Calculated properties

Calculations on Cr (110)/V-terminated V₂AlC (0001) (211 MAX type) with r2SCAN+rVV10 yield a work of separation (WoS) of 5.06 J/m2, a min(W_sep, 2γ_metal) of 5.06 J/m2, an equilibrium contact angle of 52 deg and a film–substrate separation of 2.25 Å. With r2SCAN with HSE06 band edges, we obtain for the Vac_{B} defect in Tl₃BS₃ in P2₁/m (at the chemical potential limit most favorable to the defect) a formation energy E_f of the defect with charge +2 for a Fermi level at the top of the valence band of -0.11 eV, a formation energy E_f of the defect with charge +1 for a Fermi level at the top of the valence band of -0.17 eV, a formation energy E_f of the defect with charge 0 for a Fermi level at the top of the valence band of 1.10 eV, a formation energy E_f of the defect with charge -1 for a Fermi level at the top of the valence band of 1.39 eV and a formation energy E_f of the defect with charge -3 for a Fermi level at the top of the valence band of 3.56 eV. With r²SCAN, we obtain for Y2Cu3In in Fmmm an ε_1 at 633 nm of -11 and an imaginary permittivity ε″ at 633 nm of 9.1. Calculations on Ca₃Ag₄Al₇ intermetallic in C2/m with r²SCAN yield an elastic stiffness C46 of -1.8 GPa. With r2SCAN+rVV10, we obtain for potassium lead platinum bromide (KPbPtBr₆) in P1 a formation energy relative to the convex hull of 69 meV/atom, a crystal binding energy relative to isolated atoms of 3.02 eV per atom, a ρ_calc of 5.69 g/cm³ and a spin-orbit-corrected formation energy per atom of -0.874 eV per atom. Calculations on electrons in NaNbO3 in R3c with HSE06+SOC yield a Seebeck coefficient at 300 K and a carrier concentration of 1e+18 cm⁻³ of -604 uV/K, a Seebeck coefficient at 300 K and a carrier concentration of 1e+19 cm⁻³ of -407 uV/K, a Seebeck coefficient at 300 K and a carrier concentration of 1e+20 cm⁻³ of -224 uV/K and a Seebeck coefficient at 300 K and a carrier concentration of 1e+21 cm⁻³ of -110 uV/K. Calculations on GdLaO₂Te in I4mm with r²SCAN yield a principal EFG component V_zz at the Te site of -0.64 ×10²¹ V/m² and an EFG asymmetry (Te) of 0.00. Calculations on the Cl_{S} defect in WNbSSe₃ in Pmn2₁ (1 out of 4) with r2SCAN+D3(BJ) yield an electronic density of states near the Fermi level (within about 0.4 eV) of 0.352 states/eV per atom. With r2SCAN+U, we obtain for magnesium manganese oxide (MgMnO₂) in R3̄m (at a temperature of 300 K) a median phonon mean free path for heat conduction of 27 nm, a median heat-carrier speed of 4.3 km s⁻¹ and a median lifetime of heat-carrying phonons of 6.0 ps. With r²SCAN, we obtain for TbPd₂Ga intermetallic in Pnma a formation energy of -0.94 eV per atom. With r2SCAN with independent particles and HSE06's gap, at 589 nm, we obtain for sillenite-type Bi₁₂GeO₂₀ a double refraction at 589 nm (if that is longer than the direct-gap wavelength) of 0.000 and a refractive index at 589 nm (for photon energies below the direct gap) of 2.39. With r2SCAN+SOC, we obtain for electrons as charge carriers in NaBr·2H₂O in P2₁/c a Seebeck coefficient at 600 K and a carrier concentration of 1e+18 cm⁻³ of -475 uV/K, a Seebeck coefficient at 600 K and a carrier concentration of 1e+19 cm⁻³ of -280 uV/K and a Seebeck coefficient at 600 K and a carrier concentration of 1e+20 cm⁻³ of -112 uV/K. Calculations on Sr₅N₂S₂ in C2/m with PBEsol yield an electron effective mass m* of 0.28 m₀. Calculations on YMg₃Cu₃ intermetallic in P6₃/m with r²SCAN yield an ε_2 at 3 eV excluding the intraband (Drude) term of 8.2 and an ε_2 at 5 eV excluding the intraband (Drude) term of 4.6. With RPBE, we obtain for the (101) surface of LaNi2Zn3 in Pnma an E_ads(N) from RPBE of -0.22 eV. With r²SCAN, we obtain for scandium palladium antimonide (ScPd₇Sb₂) in I4/mmm a spectral reflectance R(λ) at 450 nm of 57 %, a spectral reflectance R(λ) at 550 nm of 61 %, a spectral reflectance R(λ) at 633 nm of 60 % and a spectral reflectance R(λ) at 650 nm of 60 %. With r2SCAN+SOC, we obtain for CdCaAsH in R3̄m a bandgap (r2SCAN, SOC included) of 1.21 eV. Calculations on smithsonite (zinc(II) carbonate) in R3̄c with r²SCAN yield an ε_s of 9.7. In experiments on ZnCO3 (R-3c), the static permittivity is 9.58 (powder, coaxial line at 900 MHz). With Boltzmann equation in r2SCAN+rVV10, we obtain for lithium tin selenide (Li₂SnSe₃) in Cc a relative coherence contribution to the lattice thermal conductivity at 300 K (BTE, r2SCAN) of 3.01 %, a lattice thermal conductivity anisotropy ratio κ_max/κ_min at 300 K (BTE, r2SCAN) of 1.57, a minimum principal component of κ_ph(300 K) from the BTE at the r²SCAN level of 2.37 W/m-K, a mean relative phonon linewidth at 300 K (BTE, r2SCAN) of 1.82 % and a r2SCAN BTE lattice thermal conductivity at 300 K, averaged over x, y and z of 2.88 W/m-K. Calculations on magnesium copper phosphide (MgCu₂P₂) in P3̄m1 with r²SCAN yield an ε_2 at 3 eV excluding the intraband (Drude) term of 3.5 and an ε_2 at 5 eV excluding the intraband (Drude) term of 12. With HSE06, we obtain for bismuth hafnium telluride (BiHfTe) in R3̄m a calculated E_gap with SO coupling of 0.00 eV. With AM05, we obtain for platinum palladium silicide (Pt₂Pd₃Si₄) in P3m1 (same cell size and shape as Pt₂Ni₃Si₄) an electronic density of states near the Fermi level (within about 0.2 eV) of 0.389 states/eV per atom. Calculations on PtSb (101̄0)/Sb₂TeSe₂ (0001) with r2SCAN+rVV10 (remark: this method failed a lab check: work of separation) yield a work of interfacial separation of 0.35 J/m2. With PBEsol+DMFT at 600 K with a fixed double counting, we obtain for barium iron zinc phosphide (BaFeZnP₂) in P4/nmm (double counting: fixed, kelvin: 600) a proportion of states on the magnetic ions at the poorer edge of the DMFT band gap, defined as 0 if the gap is absent or set by a broad band of 0.00 %.